Computed values

At the PBEsol+DMFT level, YRuIn5 (No. 123) shows an electronic heat capacity coefficient γ of 6.615 mJ/(mol K²).
At the PBEsol+DMFT level, V2CuRuNi2Ga2 (No. 21) shows an electronic heat capacity coefficient γ of 20.552 mJ/(mol K²).
At the PBEsol+DMFT level, ZrMnZn4 (No. 216) shows an electronic heat capacity coefficient γ of 48.672 mJ/(mol K²).
According to PBEsol+DMFT, ZrMoGe4 (No. 65) has an electronic heat capacity coefficient γ of 5.610 mJ/(mol K²).
According to PBEsol+DMFT, LaNiAs2 (P4/nmm) has an electronic heat capacity coefficient γ of 8.592 mJ/(mol K²).
According to PBEsol+DMFT, Mo2WAl (No. 123) has an electronic heat capacity coefficient γ of 10.196 mJ/(mol K²).
According to PBEsol+DMFT, AlTiPt6 (P4/mmm) has an electronic heat capacity coefficient γ of 9.752 mJ/(mol K²).
Experimentally, Ni3In (P63/mmc) has a Sommerfeld coefficient of 51.6 mJ/(mol K²) (with the phonons' share taken from Ni₃Sn, at a low temperature, from the heat capacity, on a sintered polycrystal). According to PBEsol+DMFT, Ni3In (P63/mmc) (at 4 GPa) has an electronic heat capacity coefficient γ of 26.568 mJ/(mol K²).
According to PBEsol+DMFT, TiPd3 (No. 139) has an electronic heat capacity coefficient γ of 5.136 mJ/(mol K²).
According to PBEsol+DMFT, Ni2Se (Cmcm) has an electronic heat capacity coefficient γ of 12.363 mJ/(mol K²).
According to PBEsol+DMFT, NbMoAs2 (No. 44) has an electronic heat capacity coefficient γ of 4.232 mJ/(mol K²).
According to PBEsol+DMFT, TiGe (No. 63) (at the lattice parameters of ZrGe) has an electronic heat capacity coefficient γ of 4.188 mJ/(mol K²).